Simulation summary

Task: estimate the AM05 result for pyrite FeS₂.
Answer: cell volume per atom 12.5 Å^3/atom
Measurements on it find a volume of 13.25 Å³/atom (295 K, diffraction).

Task: estimate the r²SCAN-L result for hexagonal Ni₃Sb (P6₃/mmc).
Answer: cell volume per atom 12.8 Å^3/atom
Experiment gives Ni3Sb (Pmmn) a volume of 13.02 Å³/atom (diffraction).